DFT results

NaV<sub>2</sub>Cl<sub>8</sub> (C2/m) | r²SCAN+U+rVV10 | V magnetic moment: 1.33 μB
Ag<sub>3</sub>Mn<sub>2</sub>Br<sub>8</sub> (C2/m) | r²SCAN+U+rVV10 | Mn magnetic moment: 4.38 μB
LaFe<sub>5</sub>As<sub>3</sub> (Cmcm) | r2SCAN meta-GGA | La magnetic moment: -0.06 μB
RhPd<sub>3</sub>Pt<sub>8</sub> (P1) | r2SCAN meta-GGA | Rh magnetic moment: 1.04 μB
Mg<sub>30</sub>ZnTiO<sub>32</sub> (P4/mmm) | r²SCAN+U | Ti magnetic moment: 1.34 μB
Co<sub>4</sub>Ni<sub>7</sub>Ir (P-1) | r2SCAN meta-GGA | Ir magnetic moment: 0.69 μB
Tl<sub>2</sub>Pu<sub>2</sub>Cl<sub>7</sub> (Cmmm) | r²SCAN+U | Pu magnetic moment: 5.17 μB
AgMnVCl<sub>6</sub> (P-31c) | r²SCAN+U | Mn magnetic moment: 4.49 μB | V magnetic moment: 1.78 μB
Eu<sub>3</sub>P<sub>2</sub>S<sub>8</sub> (R-3c) | r²SCAN+rVV10 | Eu magnetic moment: 6.82 μB
Ba<sub>2</sub>CmTiO<sub>6</sub> (Fm-3m) | r2SCAN meta-GGA | μ<sub>Cm</sub>: 5.72 μB | Ti magnetic moment: 0.05 μB | O magnetic moment: -0.06 μB
Zr<sub>2</sub>Ni<sub>15</sub>Zn<sub>2</sub> (R-3m) | r2SCAN meta-GGA | Zr magnetic moment: -0.09 μB
V<sub>6</sub>MnRu<sub>5</sub> (Immm) | r2SCAN meta-GGA | Mn magnetic moment: -2.24 μB
Fe<sub>2</sub>MnSi (P4/mmm) | r2SCAN meta-GGA | Fe magnetic moment: 2.44 μB | Mn magnetic moment: 2.70 μB | Si magnetic moment: -0.20 μB; vs measured: Fe2MnSi (L2_1 full Heusler, Fm-3m): ordered moment = 2.3 μB (for Mn, neutron diffraction)
Na<sub>2</sub>LiMnF<sub>6</sub> (P2<sub>1</sub>/c) | r²SCAN+U | Mn magnetic moment: 3.29 μB
Ti2Cu3Si (P63/mmc) | r2SCAN meta-GGA | Ti magnetic moment: 0.99 μB | Cu magnetic moment: 0.06 μB | Si magnetic moment: -0.06 μB
Cr<sub>5</sub>MnSi<sub>2</sub> (P-4m2) | r2SCAN meta-GGA | Mn magnetic moment: 2.00 μB